DFT results

r2SCAN meta-GGA gives intermetallic Mg$_{2}$ZnIn (space group #225) a volume of 20.1 A^3/atom.
r2SCAN meta-GGA predicts that Ni2Th2CmN5 (space group Immm) has a highest magnetic moment on any atom of 6.48 Bohr magnetons, a saturation magnetic polarisation J$_{s}$ of 0.57 T, a Fermi-level spin polarization magnitude of 63 % and an energy gain of the FM state over the most stable alternative spin configuration of 35.5 meV per magnetic atom.
HSE06 hybrid DFT predicts that cubic elpasolite cesium sodium yttrium fluoride has an optical permittivity ε$_{opt}$ of 2.14, a frequency of the lowest-lying optic mode at the zone centre of 65 cm^-1 and a highest zone-centre vibrational frequency including the LO shift of 463 cm^-1.
r2SCAN meta-GGA gives intermetallic Pd$_{3}$Au$_{4}$Sn (space group #99) a density of 15.08 g cm⁻³, an energy relative to competing phases of 26 meV per atom, a cohesive energy per atom of 3.88 eV/atom and a DOS at the Fermi level of 0.22 per eV per atom.
Experimentally, LiCl (Fm-3m) has a density of 2.1 g/cm³ (298 K) and a cohesive energy of 164.8 kcal/mol. r2SCAN meta-GGA predicts that rock-salt LiCl (space group Fm-3m) has a density of 2.11 g cm⁻³, an energy relative to competing phases of -2017 meV per atom and a cohesive energy per atom of 3.51 eV/atom.
In experiments on Ti (P63/mmc), the volume is 17.64 Å³/atom (diffraction). DFT (PBE) gives hexagonal close-packed titanium a volume of 17.4 A^3/atom.
r2SCAN meta-GGA predicts that PtGeSe (space group #198) has a calculated min. direct gap of 1.29 eV.
HSEsol gives cesium palladium bromide (Cs$_{2}$PdBr$_{5}$) (space group #139) a calculated VBM–CBM gap of 0.82 eV.
r2SCAN+rVV10 predicts that intermetallic Sc$_{2}$Fe$_{3}$Ga (space group #194) has a magnetic moment of 0.00 μB/atom.
r2SCAN meta-GGA predicts that rubidium palladium hydride (Rb$_{2}$PdH$_{6}$) (space group #225) has an E$_{f}$ of -0.28 eV/atom.
r2SCAN+rVV10 predicts that α-sodium tetrathioantimonate has an E$_{f}$ of -0.94 eV/atom.
r2SCAN+U predicts that sodium copper nickel oxide (Na$_{3}$Cu$_{2}$Ni$_{3}$O$_{10}$) (space group #12) has a density of 4.40 g cm⁻³ and an energy relative to competing phases of 62 meV per atom.
Experiment gives Fe2O3 (γ, spinel, Fd-3m) a saturation moment per atom of 0.46 μB. r2SCAN+U gives diiron trioxide (Fe$_{2}$O$_{3}$) (space group #148) a magnetic moment of 1.00 μB/atom.
LAK gives Al2PSb (space group P-4m2) (+1.5% uniaxial strain along [001]) an electron effective mass m* of 0.29 m_e.
MACE-MPA-0 (machine-learned potential) predicts that SnGeO$_{4}$(0 1 0) (space group #14) (slab thickness = 9.3 Å) has a specific surface energy of 0.96 J/m^2.
DFT (PBEsol) gives Sc2InN3 (space group P-3m1) a bulk modulus B of 202 GPa.
DFT (PBE) predicts that B1 scandium monoantimonide ((110) plane strained biaxially by -1%) has a D(E) averaged from about 0.2 eV below to about 0.2 eV above E$_{F}$ of 0.181 states/eV per atom, a Fermi velocity averaged over the Fermi surface of 6.673 10⁵ m/s, an energy difference ΔE with respect to the unstrained lattice of 2.225 meV per atom and a mean in-plane stress σ$_{∥}$ (positive = tensile) of -1.275 GPa.
r2SCAN meta-GGA predicts that lithium silver selenide (LiAgSe) (space group #129) has a Fröhlich α$_{e}$ of 1.12, a large-polaron binding energy E$_{p}$ (electrons) of 22.6 meV, a dimensionless Fröhlich parameter α (holes) of 1.95, a hole Fröhlich polaron binding energy E$_{pol}$ of 39.6 meV, a mode-averaged longitudinal polar-optical phonon energy of 20 meV and an electronic dielectric constant used for the polaron calculation of 6.37.
DFT (PBEsol) gives intermetallic LaMgPd (space group #189) a ρ$_{el}$-ph (T = 300 K, lowest-resistivity direction) of 43.87 μΩ-cm, a maximum-to-minimum directional resistivity ratio of 1.59, a resistivity due to phonon scattering at 77 K, calculated with Ziman's formula of 11.98 μΩ-cm, a temperature coefficient of resistivity (TCR) due to electron-phonon scattering at room temperature of 0.346 % per K, an electron momentum relaxation time at room temperature (Drude model) of 9.3 fs and a Drude plasma frequency ω$_{p}$ from PBEsol of 3.00 eV.
r2SCAN meta-GGA predicts that indium aluminum nitride (InAl$_{2}$N$_{3}$) (space group #119) has a calculated lowest direct bandgap of 2.219 eV.
r2SCAN meta-GGA gives niobium cobalt aluminum silicide (Nb$_{4}$Co$_{8}$Al$_{3}$Si) (space group #139) a density of 7.63 g cm⁻³, an energy relative to competing phases of 17 meV per atom, a cohesive energy per atom of 5.39 eV/atom and a DOS at the Fermi level of 0.13 per eV per atom.
HSE06 hybrid DFT gives sodium sulfhydrate (NaHS) (space group #40) a calculated VBM–CBM gap of 4.32 eV.
Experiment gives Ca3AsN (Pnma) a volume of 21.59 Å³/atom (diffraction). self-consistent phonons (a learned potential corrected by r2SCAN, on DFT's structure as the potential relaxed it when warm) predicts that Ca3AsN (space group Pnma) has a V(300 K) from SCPH with an ML potential corrected to r²SCAN of 21.59 A^3/atom and a vibrational anharmonicity σ at room temperature calculated by SCPH with an r2SCAN-corrected machine-learning force field of 0.23.
In the lab, TiAg (P4/mmm) shows a volume of 17.17 Å³/atom (diffraction). r2SCAN meta-GGA predicts that gamma-CuTi-type TiAg has a volume of 17.1 A^3/atom.
When unstrained BaO2 (C11, I4/mmm) is measured, the static permittivity is 10.7 (at 2 MHz). DFT (PBEsol) predicts that tetragonal barium dioxide ((100) plane strained biaxially by -1.6%) has a static k value of 15.1.
r2SCAN meta-GGA gives barium lead fluoride (BaPb$_{2}$F$_{6}$) (space group #143) a density of 7.49 g cm⁻³, an energy relative to competing phases of 21 meV per atom and a cohesive energy per atom of 4.52 eV/atom.
r2SCAN meta-GGA gives VNbCN (space group Pmm2) a D(E) averaged from about 0.2 eV below to about 0.2 eV above E$_{F}$ of 0.682 states/eV per atom, a Fermi velocity averaged over the Fermi surface of 2.765 10⁵ m/s, an isotropically averaged Drude plasma energy of 4.199 eV and a directionally averaged resistivity–mean free path product of 9.281 10⁻¹⁶ Ω m².
HSE06 hybrid DFT gives Cs$_{3}$Tl(TeO$_{3}$)$_{2}$ (space group #147) a calculated min. direct gap of 3.62 eV, a density of 5.05 g cm⁻³ and an energy relative to competing phases of 15 meV per atom.
DFT (PBE) predicts that BaOs2B2 (space group I4/mmm) has a magnetic moment of 0.00 μB/atom.
r2SCAN, of the electrons alone, at long wavelengths predicts that mercury zinc sulfide (HgZn$_{3}$S$_{4}$) (space group #121) has a real part of the refractive index of 2.475 and a birefringence Δn of 0.023.
r2SCAN+rVV10 gives CsPSO$_{6}$ (space group #11) a volume of 14.3 A^3/atom.
DFT (PBEsol) gives NiCu (space group P4/mmm) (on the lattice of AuCu) a calculated VBM–CBM gap of 0.00 eV.